{"formula": "Zr4CO", "sg": "P2/m, monoclinic", "case": "neutral C interstitial, 24 atoms/cell", "xc": "r2SCAN-L", "density of states within about 0.4 eV of the Fermi energy [states/eV per atom]": 0.595}
{"formula": "SmGdO2Cl2", "sg": "P4mm", "xc": "HSE", "remark": "4f levels left out", "calculated band gap [eV]": 6.21}
{"formula": "strontium dialuminate", "sg": "C2/c, monoclinic", "xc": "r²SCAN", "mean linear thermal expansivity at 200 K [ppm/K]": 2.4, "mean linear thermal expansivity at 300 K [ppm/K]": 3.5, "mean linear thermal expansivity at 400 K [ppm/K]": 4.3, "mean linear thermal expansivity at 500 K [ppm/K]": 4.8, "mean linear thermal expansivity at 700 K [ppm/K]": 5.3, "mean linear thermal expansivity at 1000 K [ppm/K]": 5.6}
{"formula": "Zr6C3N2", "sg": "C2/m, monoclinic", "xc": "r²SCAN", "elastic constant C44 [GPa]": 143, "elastic constant C55 [GPa]": 148, "elastic constant C66 [GPa]": 142, "elastic constant C15 [GPa]": -3.8, "elastic constant C25 [GPa]": 6.5, "elastic constant C35 [GPa]": -1.0}
{"formula": "chalcopyrite AgGaSe2", "sg": "I-42d", "case": "Si on Ga's site, in the growth that favours it most", "xc": "r2SCAN with HSE06 band edges", "remark": "further charges may be stable", "defect formation energy E^f for a mid-gap Fermi level [eV]": 0.31}
{"formula": "Sc2DyRb3O6", "sg": "P63/mcm, hexagonal", "case": "(0001) facet", "xc": "r²SCAN", "remark": "4f levels left out", "surface ionization potential (semilocal DFT) [eV]": 1.20, "depth of the conduction band minimum below the vacuum level in semilocal DFT [eV]": -2.89}
{"formula": "Sr2NiIr3Sb4", "sg": "P-4m2", "xc": "r²SCAN", "imaginary part of the dielectric constant due to interband transitions at 3 eV": 6.4, "imaginary part of the dielectric constant due to interband transitions at 5 eV": 7.6}
{"formula": "MnCuO3F", "sg": "Imma, orthorhombic", "case": "(011) facet, terminated by half a layer of F over 2 O", "xc": "r²SCAN", "work function Φ [eV]": 7.77}
{"formula": "PaPtNaS3", "sg": "Cmcm, orthorhombic", "xc": "r2SCAN shifted to the HSE06 gap", "RI (long-wavelength limit)": 2.94, "electronic contribution to the dielectric constant": 8.65, "refractive index at 589 nm": 3.64, "birefringence in the long-wavelength limit": 0.655, "589 nm birefringence": 1.443, "photon energy at which the direct absorption coefficient reaches 1 μm⁻¹ [eV]": 1.67}
{"formula": "HfAg2Rb2Te4", "sg": "C222, orthorhombic", "xc": "r2SCAN+rVV10", "hole mass along the b-axis [mₑ]": 0.44, "hole effective mass along c [mₑ]": 1.1, "mh* along a [mₑ]": 1.1}
{"formula": "CdMgGe2As4", "sg": "I-4, tetragonal", "case": "vanadium incorporated on the Mg sublattice, in the growth regime where the defect forms most readily", "xc": "r2SCAN+rVV10 with HSE06 band edges", "remark": "further charges may be stable", "defect formation energy E^f for a mid-gap Fermi level [eV]": 1.27}
{"formula": "La2CuIn7", "sg": "P4mm", "xc": "r²SCAN", "real part ε1 of the complex permittivity for 633 nm light": -5.0, "imaginary part of the relative permittivity at 633 nm": 28}
{"formula": "Sn2Bi2Te5", "sg": "P-3m1, trigonal", "xc": "r2SCAN+rVV10", "mean net atomic charge of Bi from Bader analysis [e]": 0.75, "mean net atomic charge of Sn from Bader analysis [e]": 0.70, "mean net atomic charge of Te from Bader analysis [e]": -0.58}
{"formula": "Rb2In2B2P4O18H2", "sg": "P-1, triclinic", "xc": "r²SCAN", "number of electrons in occupied 2p states per O atom": 5.0, "O 2p-band center vs. VBM (occupied states) [eV]": -2.74}
{"formula": "CaYRhPd", "sg": "P4mm", "xc": "r²SCAN", "principal component of the electric field gradient at the rhodium site [×10²¹ V/m²]": 1.36, "(Vxx − Vyy)/Vzz at the Rh site": 0.00, "principal component of the electric field gradient at the palladium site [×10²¹ V/m²]": -1.62, "(Vxx − Vyy)/Vzz at the Pd site": 0.00, "magnitude of e²qQ/h at the Pd site [MHz]": 25.8, "highest Pd NQR frequency [MHz]": 7.74}
{"formula": "NdSF", "sg": "P4/nmm, tetragonal", "xc": "r²SCAN", "highest spin magnetic moment among all atomic sites [μ_B]": 2.711}
{"formula": "Cr4InNiS8", "sg": "F-43m, cubic", "xc": "r2SCAN+SOC", "orbital magnetic moment of nickel with spins along c [μ_B]": 0.092, "orbital magnetic moment of chromium with spins along c [μ_B]": -0.019, "orbital magnetic moment of nickel with spins along the a axis [μ_B]": 0.050, "orbital magnetic moment of chromium with spins along the a axis [μ_B]": -0.017}
{"formula": "rock-salt MgO(100) on a cubic GaAs(100) substrate, lattice match 2", "xc": "HSE", "remark": "this method missed its lab check", "Ec(MgO) - Ec(GaAs) [eV]": 2.48, "experimental value": "the interface of MgO with GaAs: conduction band offset 2.2 eV (in size, (001) face, MgO on GaAs(001), photoemission)"}
{"formula": "NiMnV2O7", "sg": "C2", "xc": "HSE", "calculated min. direct gap [eV]": 2.49}
{"formula": "InGa3N3Sb", "sg": "Cm", "case": "-2.4% biaxial strain in the (001) plane", "xc": "r²SCAN", "mean atomic volume [Å^3/atom]": 18.3}
{"formula": "cementite-type tricobalt carbide", "xc": "r²SCAN", "volume dependence of the magnetic moment, ∂ln m/∂ln V": 1.00, "bulk modulus B [GPa]": 249, "experimental value": "bulk modulus 237 GPa (synchrotron XRD in a diamond anvil cell)"}
{"formula": "InBi", "sg": "Immm", "xc": "r2SCAN+rVV10", "imaginary part of the dielectric constant due to interband transitions at 3 eV": 8.1, "imaginary part of the dielectric constant due to interband transitions at 5 eV": 3.2}
{"formula": "Au2RbCs3P2", "sg": "Pm, monoclinic", "case": "under biaxial strain of -1.5% in the (001) plane", "xc": "GGA-PBEsol", "min. optical phonon freq. at Γ (imag. as negative) [cm^-1]": 37.57}
{"formula": "cubic magnesium nitride", "case": "300 K", "xc": "r²SCAN", "force from third-order IFCs as % of that from second-order IFCs at classical thermal displacements": 14, "four-phonon percentage of the total scattering rate of heat-carrying phonons": 2, "coherence contribution to lattice thermal conductivity in percent": 7}